Calculated properties

(0 1 0)-oriented lithium monophosphide surface (No. 14), d_slab = 4.9 Å / hybrid DFT (HSE06) / conduction band minimum below the vacuum level: 4.00 eV
CdIn4P4Se (No. 160) / DFT (PBEsol) / enthalpy of formation: -0.27 eV atom⁻¹
YZn3Zr (No. 63) / DFT (r2SCAN) / Zn–Zn nearest-neighbor distance: 2.49 Å / d_NN(Zr–Zn): 2.86 Å / d_NN(Y–Zn): 3.03 Å
K2TlInBr6 (R3) / r2SCAN+rVV10 shifted to the HSE06 gap / direct-transition absorption onset at α = 1 × 10⁴ cm⁻¹: 3.35 eV / calculated absorption onset relative to the band gap: 0.37 eV / direct-transition absorption onset at α = 10 × 10⁴ cm⁻¹: 3.37 eV / direct absorption coefficient at 589 nm: 0.00 per μm / theoretical maximum power conversion efficiency of a 0.5 μm thick solar cell from direct absorption: 1.7 %
lutetium niobate (No. 141) / hybrid DFT (HSE06) / calculated direct gap E_g,dir: 5.645 eV
YPt4Cu (F-43m) / DFT (r2SCAN) / enthalpy of formation: -0.69 eV atom⁻¹
MgHg2S3 (Cmc21) / r2SCAN with spin–orbit coupling (remark: The undoped crystal's own electrons and holes change the coefficient by 10 μV/K or more up to 10¹⁸ per cm³ at 900 K, and the second set's often at heavier doping and lower temperature too. Those values hang on the gap, and on giving electrons and holes the same relaxation time. r2SCAN usually makes a gap too narrow. HSE06 gives these bands a gap of 1.74 eV) / n_i at 600 K: 4.2e+14 per cm³ / n_i at 900 K: 3.6e+16 per cm³
amorphous Zr76Hf12Ti12 oxide / r2SCAN+rVV10 (remark: a learned potential made the glass) / c_v (harmonic, 100 K): 0.166 J/(g K) / c_v (harmonic, 150 K): 0.264 J/(g K) / c_v (harmonic, 200 K): 0.341 J/(g K) / c_v (harmonic, 250 K): 0.398 J/(g K) / c_v (harmonic, 300 K): 0.439 J/(g K) / c_v (harmonic, 400 K): 0.490 J/(g K)
alpha-PbO2-type germanium dioxide, O_i / r2SCAN with HSE06 band edges (remark: further charges may be stable) / E_ZPL (electron capture, initial charge +1): 2.39 eV / reorganisation energy λ for electron capture by a centre of charge +1: 1.23 eV / mean phonon energy E_ph for capture of an electron by the +1 charge state: 75 meV / lower bound on the HR factor for electron capture at charge +1: 16.4 / classical electron capture barrier for charge state +1: 0.27 eV / emission peak energy for radiative electron capture in charge state +1: 1.16 eV
ScZr2Al3 (Imma) / DFT (r2SCAN) / 11 component of the elastic stiffness tensor in Voigt notation: 160 GPa / 12 component of the elastic stiffness tensor in Voigt notation: 79.9 GPa / 13 component of the elastic stiffness tensor in Voigt notation: 58.6 GPa / 22 component of the elastic stiffness tensor in Voigt notation: 133 GPa / 23 component of the elastic stiffness tensor in Voigt notation: 79.4 GPa / 33 component of the elastic stiffness tensor in Voigt notation: 163 GPa
F8OsPb2 (No. 2) / r2SCAN+rVV10 / m_e* at 9° from [10−1]: 49 m_e
(10-10)-oriented Co12P7Zr2 surface (No. 174), outermost layer Co, subsurface P, Co and Co / DFT (r2SCAN) / work function: 4.75 eV
MgZn7O8 (P3m1) / DFT (r2SCAN) (remark: without LO-TO splitting) / ω_max(Γ): 557 cm-1
YRu2Si2 (I4/mmm), neutral Si vacancy, Si-rich / DFT (r2SCAN) / unrelaxed defect formation energy: 5.08 eV / change in net magnetisation: 0.0 μ_B
B1 indium phosphide, -2.25% uniaxial deformation along [111], cell otherwise fixed / GFN1-xTB (tight binding) (remark: without LO-TO splitting) / ω_max(Γ): 252 cm-1; vs expt.: unstrained InP (zinc blende (B3), F-43m): highest zone-centre phonon 306.9 cm⁻¹ (confocal micro-Raman)
Ga2SSe, two-dimensional (2D) nanosheet / hybrid DFT (HSE06) / cell parameter a: 3.687 Å / unit cell dimension b: 6.379 Å / thickness excluding van der Waals radii: 4.839 Å